First-principles data

PBEsol+DMFT predicts that Al2NiRu2 (I4mm) (+2.4% uniaxial strain along [001]) has an electronic heat capacity coefficient γ of 14.715 mJ/(mol K²). PBEsol+DMFT gives GaTi2Si (P63/mmc) an electronic heat capacity coefficient γ of 6.316 mJ/(mol K²). PBEsol+DMFT predicts that RhCaAs (P42/mmc) has an electronic heat capacity coefficient γ of 5.592 mJ/(mol K²). PBEsol+DMFT predicts that Ti7Te (Fm-3m) (on the lattice of Zr7Te) has an electronic heat capacity coefficient γ of 57.464 mJ/(mol K²). PBEsol+DMFT predicts that AlNiPt2Co2 (C2/m) (+3% uniaxial strain along [001], other dimensions held) has an electronic heat capacity coefficient γ of 82.74 mJ/(mol K²). PBEsol+DMFT predicts that the (100) surface of RhNi4Cu4 (I4/mmm) (7.6 Å film) has an electronic heat capacity coefficient γ of 88.065 mJ/(mol K²). PBEsol+DMFT gives PtMo (P4/mmm) an electronic heat capacity coefficient γ of 5.186 mJ/(mol K²). PBEsol+DMFT predicts that Fe2CaC2 (I4/mmm) (at 2 GPa) has an electronic heat capacity coefficient γ of 6.485 mJ/(mol K²). PBEsol+DMFT predicts that Ir3Co4Rh (P4mm) has an electronic heat capacity coefficient γ of 86.56 mJ/(mol K²). PBEsol+DMFT gives Zn2RuZr3 (P4/mmm) an electronic heat capacity coefficient γ of 5.202 mJ/(mol K²). PBEsol+DMFT predicts that CrFeB8 (Pmn21) (at 8 GPa) has an electronic heat capacity coefficient γ of 4.49 mJ/(mol K²). PBEsol+DMFT predicts that TiCo2Nb (Fm-3m) has an electronic heat capacity coefficient γ of 30.092 mJ/(mol K²). PBEsol+DMFT gives CuCo5Pt2 (Cmmm) an electronic heat capacity coefficient γ of 106.08 mJ/(mol K²). PBEsol+DMFT predicts that MgVBr6 (R-3) (+3% biaxial strain in the (0001) plane, other dimensions held) has an electronic heat capacity coefficient γ of 82.96 mJ/(mol K²). PBEsol+DMFT predicts that Nb3Pd (Cmmm) has an electronic heat capacity coefficient γ of 9.012 mJ/(mol K²). PBEsol+DMFT gives PtPd2CoSe6 (R-3) an electronic heat capacity coefficient γ of 15.25 mJ/(mol K²). PBEsol+DMFT predicts that Ru3Fe (I4/mmm) has an electronic heat capacity coefficient γ of 18.684 mJ/(mol K²). PBEsol+DMFT gives CrV2Si6 (C222) an electronic heat capacity coefficient γ of 17.442 mJ/(mol K²). PBEsol+DMFT predicts that L12 AlFe3 has an electronic heat capacity coefficient γ of 116.68 mJ/(mol K²). PBEsol+DMFT gives CuLaN3 (R-3m) an electronic heat capacity coefficient γ of 7.270 mJ/(mol K²). PBEsol+DMFT predicts that In5RhSc (P4/mmm) has an electronic heat capacity coefficient γ of 5.670 mJ/(mol K²). PBEsol+DMFT gives NbGe2 (I4/mmm) an electronic heat capacity coefficient γ of 2.292 mJ/(mol K²). When NbGe2 (P6222) is measured, the Sommerfeld coefficient is 7.35 mJ/(mol K²) (by heat capacity, on a single crystal). PBEsol+DMFT predicts that TiTe2 (P63mc) (on the lattice of ZrTe2) has an electronic heat capacity coefficient γ of 4.617 mJ/(mol K²). PBEsol+DMFT predicts that Al3Rh2Ni (P-3m1) has an electronic heat capacity coefficient γ of 10.482 mJ/(mol K²).